[vdW-DF3-opt2] TlHF2 (R-3m), -0.5% uniaxial strain along [0001]: total energy per atom referenced to zero strain = 0.008 meV/atom, uniaxial stress σ (positive in tension) = -0.061 GPa
[HSE06+D3] monoclinic benzene (C₆H₆), under an applied pressure of 1 GPa: volume = 8.8 Å³ per atom; vs observed: C6H6 (P21/c) at ambient pressure: volume 8.31 Å³/atom (120 K, diffraction)
[r2SCAN+rVV10] Rb2BaUTe4 (P2/m): electron density-of-states effective mass = 4.5 m₀, effective density of states in the conduction band at room temperature = 2.4e+20 per cm³, separation between the lowest conduction band and the next one of the same spin = 0.29 eV, m_h = 1.5 m₀, hole DOS effective mass = 3.0 m₀, N_v at room temperature = 1.3e+20 per cm³
[r2SCAN+rVV10] Ba₂InSe₅Ti (Cmc2₁, no. 36): mean-field ordering temperature = 95 K, bandwidth of the spin-wave dispersion = 97 meV
[r²SCAN] CdNi₂Sc₆ (Immm, no. 71): shear modulus of elasticity = 24 GPa, E = 64 GPa
[r2SCAN+D3(BJ)-ATM] B₂BrCa₄ClO₆ (P3m1, no. 156): minimum optical phonon frequency ω_min at the Γ point (imaginary modes negative) = -112.7 cm^-1, mean high-frequency relative permittivity = 2.997, polarization-averaged long-wavelength refractive index = 1.731, signed birefringence (n_ε − n_ω) = -0.033
[HSE] BaCe(CO3)2F (R-3m): calculated smallest direct gap = 4.61 eV, calculated SOC-corrected band gap = 4.52 eV
[r²SCAN] Ca2SiS8O28 (P21/c): a-axis hole effective mass = 3.3 m₀
[r²SCAN] BIrPt (P2₁/m, no. 11): Ir 5d projected DOS at the Fermi level (states/eV per Ir atom) = 0.60, Pt 5d projected DOS at the Fermi level (states/eV per Pt atom) = 0.39, B 2p projected DOS at the Fermi level (states/eV per B atom) = 0.097
[HSE] L10 VIr (P4/mmm): mean density of states in a window of roughly ±0.2 eV centred on E_F = 0.769 states/eV per atom, average Fermi velocity = 5.814 10⁵ m/s, Voigt–Reuss–Hill shear modulus = 133.4 GPa, VRH Young's modulus = 350.7 GPa, single-crystal elastic constant C11 = 541.2 GPa, single-crystal elastic constant C12 = 189.9 GPa
[PET-MAD-S 1.6+D3(BJ) (machine-learned potential)] CsI₆LaRb₂ (R3, no. 146): bulk modulus K = 10 GPa
[r²SCAN] MgO₄S (F4̄3m, no. 216): B/G ratio = 4.99, v_l = 7.13 km s⁻¹, shear sound velocity = 2.83 km s⁻¹, Debye velocity = 3.21 km s⁻¹, Debye temperature θ_D = 353 K, minimum lattice thermal conductivity = 0.97 W/(m K)
[r2SCAN+U+rVV10] TlBiMnCl6 (P-31c): max. atomic-sphere spin moment m_s = 4.50 Bohr magnetons
[r²SCAN] AsP₅Sc₆ (C2/m, no. 12): bulk modulus K = 101 GPa
[PET-OMat-S (machine-learned potential)] C₃Ge₅ (P4̄3m, no. 215): Vickers hardness (empirical model) = 13.42 GPa, longitudinal wave velocity of the polycrystalline aggregate = 6.578 km s⁻¹, transverse acoustic velocity v_T in polycrystalline form = 3.974 km s⁻¹, Debye temperature (elastic) = 533.7 K
[r²SCAN] Ag₃La₂Sc (P4/mmm, no. 123): number of electrons in occupied 5d states per La atom = 2.4, E_F-referenced center of mass of the occupied La 5d partial DOS = -1.62 eV, number of electrons in occupied 4f states per La atom = 0.1, E_F-referenced center of mass of the occupied La 4f partial DOS = -1.43 eV, number of electrons in occupied 3d states per Sc atom = 1.8, E_F-referenced center of mass of the occupied Sc 3d partial DOS = -1.69 eV